According to PBE, alpha-tantalum (Ta) has an average linear thermal expansion coefficient at 300 K of 6.914 10⁻⁶/K, a Gruneisen gamma at 300 K of 1.777, a C_p(300 K) of 25.51 J/(mol K) and a S(298.15 K) of 41.91 J/(mol K). Measurements on it find a linear thermal expansion coefficient of 6.5 10⁻⁶/K (bcc, 293 K), a Grüneisen parameter of 1.75 (from cV/beta extrapolated to 0 K), a heat capacity of 25.7 J/(mol K) (bcc, 298 K) and a standard entropy of 41.5 J/(mol K) (298 K).
According to PBEsol, rock-salt sodium bromide (NaBr) has an average linear thermal expansion coefficient at 300 K of 38.39 10⁻⁶/K, a Gruneisen gamma at 300 K of 1.628, a C_p(300 K) of 51.28 J/(mol K) and a S(298.15 K) of 85.90 J/(mol K). Experiment gives it a linear thermal expansion coefficient of 42.3 10⁻⁶/K (293 K), a Grüneisen parameter of 1.65 (NaCl structure, from thermal data), a heat capacity of 51.38 J/(mol K) (298 K) and a standard entropy of 86.82 J/(mol K) (single crystal, 298.15 K, low-temperature calorimetry).
According to PBEsol, wurtzite InSb (P63mc) (started as Cmc21) has a S(298.15 K) of 89.46 J/(mol K). Experiment gives InSb (F-43m) a standard entropy of 87.7 J/(mol K) (298 K).
According to PET-MAD, by thermodynamic integration, L10 titanium aluminide (TiAl) has a m.p. (universal ML force field) of 1827 K, a latent heat of fusion (universal MLIP) of 54.2 kJ/mol and a relative volume change upon melting from a universal machine-learning interatomic potential of 5.5 %. In the lab, TiAl (γ, P4/mmm) shows a melting point of 1460 °C (incongruent).
At the a learned potential, harmonic, on a structure that the potential relaxed and DFT didn't level, Cs2Rh3Nb3Te12 (P1) (element: Cs) shows a MLIP ratio of the top to the bottom of the first phonon gap (1 if gapless) of 1.04, a zero-point vibrational energy (ZPVE) from a machine-learning interatomic potential of 24.8 meV/atom, a vibrational entropy at 298 K by a learned potential of 812 J/(mol K), a Cs-projected average phonon frequency ⟨ω⟩ (ML potential) of 46 cm^-1 and an rms displacement of Cs along one axis at 298 K from a machine-learned potential of 0.208 Å.
According to a learned potential, harmonic, on a structure that the potential relaxed and DFT didn't, LuAgTe2 (P-42_1m) has a MLIP ratio of the top to the bottom of the first phonon gap (1 if gapless) of 1, a zero-point vibrational energy (ZPVE) from a machine-learning interatomic potential of 17.9 meV/atom and a vibrational entropy at 298 K by a learned potential of 188.8 J/(mol K).
At the PET-OMAD-S (machine-learned potential) level, MgPt (P-6m2) shows a lowest optical phonon frequency at Γ (imaginary shown as negative) of 171.7 cm^-1, an average linear thermal expansion coefficient at 300 K of 12.45 10⁻⁶/K, an in-plane (⊥ c) coefficient of linear thermal expansion at 300 K of 12.09 10⁻⁶/K, an α_c at 300 K of 13.18 10⁻⁶/K, a Gruneisen gamma at 300 K of 1.788 and a C_p(300 K) of 47.18 J/(mol K).
According to PBEsol, B2 IrAl (Pm-3m) has an average linear thermal expansion coefficient at 300 K of 7.734 10⁻⁶/K, a Gruneisen gamma at 300 K of 2.062, a C_p(300 K) of 45.44 J/(mol K) and a S(298.15 K) of 54.24 J/(mol K).
According to PBE, antifluorite lithium sulfide (Li2S) has a lowest optical phonon frequency at Γ (imaginary shown as negative) of 319.2 cm^-1, an average linear thermal expansion coefficient at 300 K of 23.55 10⁻⁶/K, a Gruneisen gamma at 300 K of 1.274, a C_p(300 K) of 64.80 J/(mol K) and a S(298.15 K) of 60.87 J/(mol K). As measured, it has a standard entropy of 61 J/(mol K) (298 K).
According to r2SCAN, harmonic, BaHgSbH (P3m1) (element: Ba) has an upper bound over lower bound of the lowest forbidden phonon frequency range (DFT-r2SCAN, 1 if there is none) of 1.15, a zero-point energy (ZPE) calculated with r2SCAN of 47.8 meV/atom, a harmonic vibrational entropy at 298 K from r2SCAN of 156.8 J/(mol K), a barium phonon band centre ω_av (r2SCAN) of 76 cm^-1, a r²SCAN average force constant of barium of 53 N/m and a single-axis r.m.s. atomic displacement √⟨u²⟩ of Ba at T = 0 K (r2SCAN meta-GGA) of 0.0429 Å.
According to PET-OMAD-S (machine-learned potential), zinc-blende ZnSe (F-43m) (at 3 GPa) has an average linear thermal expansion coefficient at 300 K of 4.856 10⁻⁶/K, a Gruneisen gamma at 300 K of 0.608, a C_p(300 K) of 47.10 J/(mol K) and a S(298.15 K) of 71.32 J/(mol K). Experimentally, ZnSe (F-43m) at ambient pressure has a linear thermal expansion coefficient of 7.7 10⁻⁶/K (Kodak Irtran 4), a Grüneisen parameter of 0.75 (high-temperature value, thermal expansion) and a heat capacity of 50 J/(mol K) (298 K, experimental value from handbooks). Experimentally, ZnSe (α, F-43m) at ambient pressure has a standard entropy of 71.94 J/(mol K) (298.15 K, third law, selected value, low-temperature heat capacity).
According to PBEsol, SrMg2Sb2 (C2/m) has an average linear thermal expansion coefficient at 300 K of 13.57 10⁻⁶/K, a Gruneisen gamma at 300 K of 1.244, a C_p(300 K) of 120.65 J/(mol K) and a S(298.15 K) of 189.15 J/(mol K).
According to PBEsol, quasi-harmonic to first order, at constant pressure, with the electrons' part, if any, rock-salt scandium nitride (ScN) has an isobaric heat capacity C_p at 300 K (PBEsol) of 38.4 J/(mol K). As measured, it has a heat capacity of 37.1 J/(mol K) (298.15 K).
According to PBEsol, quasi-harmonic to first order, at constant pressure, SrNbO3 (I4/mcm) has an isobaric heat capacity C_p at 300 K (PBEsol) of 103.5 J/(mol K).
At the PBEsol, quasi-harmonic to first order, at constant pressure, with the electrons' part, if any level, Re2Co21B6 (Fm-3m) shows an isobaric heat capacity C_p at 300 K (PBEsol) of 626 J/(mol K).
According to PBEsol, quasi-harmonic to first order, at constant pressure, with the electrons' part, if any, Nd2ThN3 (I4/mmm) has an isobaric heat capacity C_p at 300 K (PBEsol) of 135.0 J/(mol K).